Calculated properties

Rh2AlSi2 (P-3m1)
functional: DFT (r2SCAN)
volume: 14.3 Å³/atom

Ba2Au3P3 (Immm)
functional: MACE-MPA-0 (machine-learned potential)
volume: 23.3 Å³/atom

triclinic ordered FeTe0.75Se0.25 (No. 1)
functional: r2SCAN+rVV10
volume: 24.0 Å³/atom

Co3Sn2AgIn2 (R3m)
functional: DFT-PBEsol
volume: 16.3 Å³/atom

cubic Tm3Co4Ge13 (No. 223)
functional: DFT (r2SCAN)
volume: 16.3 Å³/atom

2H-ScCuO2 (No. 194)
functional: MACE-MPA-0 (machine-learned potential)
volume: 13.1 Å³/atom
experiment: volume 12.78 Å³/atom (11 K, diffraction)

tetragonal Ta5Ru (No. 123)
functional: DFT (r2SCAN)
volume: 17.2 Å³/atom

Ba3SrPt4Ni4 (Pmm2)
functional: DFT-PBEsol
volume: 18.6 Å³/atom